{"compound": "PtAuZn2", "space_group": "Pmmm, no. 47", "method": "r2SCAN meta-GGA", "DOS at the Fermi level [per eV per atom]": 0.26}
{"compound": "TiGeO4", "space_group": "P21/c, no. 14", "system": "N_O, site 4e at 0.35 0.7 0.66", "method": "r2SCAN with HSE06 band edges", "emission FWHM at 300 K for hole capture in charge state -1 [eV]": 0.65}
{"compound": "AlSbSe3", "space_group": "Cmc21, no. 36", "method": "r2SCAN and r2SCAN+rVV10", "remark": "signs depend on the cell's orientation", "Pockels coefficient r33 [pm/V]": 4.37, "Pockels coefficient r42 [pm/V]": 4.27, "Pockels coefficient r23 [pm/V]": 4.22, "Pockels coefficient r51 [pm/V]": -1.52, "Pockels coefficient r13 [pm/V]": 0.41}
{"compound": "BaAuSb", "space_group": "P63/mmc, no. 194", "method": "Meep, on r2SCAN", "wire grid polarizer contrast ratio at 365 nm [dB]": 22.0, "WGP transmittance at 365 nm [%]": 66}
{"compound": "ordered Mg1.5Zn3.5Ga", "space_group": "R-3m, no. 166", "method": "r2SCAN meta-GGA", "electric field gradient Vzz at Ga [×10²¹ V/m²]": -4.36, "ηQ(Ga)": 0.00, "Ga quadrupolar coupling constant CQ (absolute value) [MHz]": 18.0, "highest zero-field quadrupole resonance frequency of the Ga nuclei [MHz]": 9.01}
{"compound": "ordered Ba0.5Sr0.5Se0.5Te0.5", "space_group": "R3m, no. 160", "method": "HSE06 hybrid DFT", "a-axis lattice constant [Å]": 4.702, "lattice constant c [Å]": 23.15, "theoretical density [g/cm^3]": 4.850, "average nearest-neighbor distance ⟨dNN⟩ [Å]": 3.272}
{"compound": "Li3TeF", "space_group": "Pm-3m", "method": "r2SCAN meta-GGA", "theoretical density [g/cm^3]": 3.76, "energy above the convex hull of competing phases [meV/atom]": 76, "cohesive energy per atom [eV per atom]": 3.49}
{"compound": "Ni8Ge2As", "space_group": "Immm, no. 71", "method": "r2SCAN meta-GGA", "σ_abs/V for a small spherical nanoparticle in water at λ = 400–700 nm [μm²/μm³]": 21, "σ_abs/V for a small spherical nanoparticle in water at λ = 700–1350 nm [μm²/μm³]": 4.3}
{"compound": "SrSn3S4", "space_group": "Pm, no. 6", "method": "r2SCAN+rVV10", "atomic volume [Å^3/atom]": 24.9}
{"compound": "BaAuAl2Ge", "space_group": "I4mm, no. 107", "method": "r2SCAN meta-GGA", "Bader partial charge averaged over Ba sites [e]": 1.23, "Bader partial charge averaged over Au sites [e]": -2.48, "Bader partial charge averaged over Al sites [e]": 1.45, "Bader partial charge averaged over Ge sites [e]": -1.65}
{"compound": "KTbGeS4", "space_group": "P21, no. 4", "system": "p-type carriers", "method": "r2SCAN with spin–orbit coupling", "Seebeck coefficient at 300 K and a carrier concentration of 1e+18 cm⁻³ [uV/K]": 571, "Seebeck coefficient at 300 K and a carrier concentration of 1e+19 cm⁻³ [uV/K]": 374, "Seebeck coefficient at 300 K and a carrier concentration of 1e+20 cm⁻³ [uV/K]": 184, "Seebeck coefficient at 300 K and a carrier concentration of 1e+21 cm⁻³ [uV/K]": 39}
{"compound": "MoTe2O7", "space_group": "P21/c, no. 14", "method": "r2SCAN meta-GGA", "theoretical density [g/cm^3]": 5.13, "energy above the convex hull of competing phases [meV/atom]": -9, "cohesive energy per atom [eV per atom]": 4.48}
{"compound": "CH3ClN4O4", "space_group": "P21/c, no. 14", "expt.": "volume = 10.78 Å³/atom (200 K, diffraction)", "method": "r2SCAN+rVV10", "atomic volume [Å^3/atom]": 10.2}
{"compound": "ordered Mg2Zn0.5Hg0.5As2", "space_group": "P3m1, no. 156", "system": "-1.5% uniaxial strain along [0001]", "method": "HSE06 hybrid DFT", "atomic volume [Å^3/atom]": 20.7}
{"compound": "orthorhombic SiP", "space_group": "Cmc21, no. 36", "system": "S_P, site 4a at 0 0.0 0.64", "method": "HSE06 hybrid DFT", "remark": "further charges may be stable", "E(+/-) - E_VBM [eV]": 1.57, "E_CBM - E(+/-) [eV]": 0.30}
{"compound": "YbRh6P4", "space_group": "P-6", "method": "r2SCAN meta-GGA", "modulus of the Yb atomic spin moment with SO coupling [μB]": 0.20}
{"compound": "C14H15NO3", "space_group": "P21, no. 4", "method": "r2SCAN+rVV10", "energy offset between the first and second valence bands [eV]": 0.06}
{"compound": "K2Li2SeTe", "space_group": "P4mm", "method": "PET-OMat-S (machine-learned potential)", "lowest ω_opt(Γ) (< 0 if imaginary) [cm^-1]": 77.40}
{"compound": "CdGaSbS", "space_group": "R3m", "system": "at 600 K", "method": "r2SCAN+rVV10", "percentage ratio of third-order to harmonic forces under classical thermal sampling": 27, "percent 4-phonon contribution to τ⁻¹ of heat-carrying phonons": 30, "percent of lattice heat conduction due to interband phonon tunneling": 1}
{"compound": "AuInTe2", "space_group": "I-42m, no. 121", "method": "HSE06 with spin–orbit coupling", "undoped Seebeck coefficient at 900 K in the density-of-states scattering model [uV/K]": -911}
{"compound": "TiAs2", "space_group": "Pnma, no. 62", "method": "r2SCAN meta-GGA", "lightness (L*)": 79, "CIELAB a*": 0.00, "CIELAB yellow-blue coordinate b*": -1, "CIELAB chroma C*": 1}
{"compound": "CaLa3Ni8", "space_group": "R3m, no. 160", "method": "r2SCAN meta-GGA", "remark": "metallic, and in good metals electrons carry most of the heat", "K/μ": 3.39, "vl [km s⁻¹]": 4.31, "speed of sound (transverse waves) [km s⁻¹]": 1.98, "average sound speed v_avg [km s⁻¹]": 2.24, "θD [K]": 265, "lower limit of lattice thermal conductivity [W m⁻¹ K⁻¹]": 0.73}
{"compound": "K2SeBr6", "space_group": "P4/mnc, no. 128", "system": "S_Br, site 4e at 0 0 0.24", "method": "r2SCAN+rVV10 with HSE06 band edges", "number of unpaired electrons (q = +1)": 0.00, "number of unpaired electrons (q = 0)": 1, "number of unpaired electrons (q = -1)": 0.00}
{"compound": "I-42m Cu2CdGeTe4(110) on Pn-3m Cu2O(110)", "method": "r2SCAN+rVV10 with HSE06 band edges", "barrier height for electrons going from the substrate to the film [eV]": -0.90}